First-principles data

r2SCAN gives β-MoSi$_{2}$ (No. 180) (uniaxial strain ε = -0.5% along [11-20]) a mean atomic volume of 13 Å³ per atom. Measurements on unstrained MoSi2 (I4/mmm) find a volume of 13.42 Å³/atom (diffraction).
r2SCAN gives cubic Hg1 Ir2 S4 (No. 227) (evaluated at temperature T = 600 K) a median heat-carrier MFP of 24 nm, a median speed of heat-carrying phonons of 2.1 km s⁻¹ and a median τ of heat-carrying phonons of 15 ps.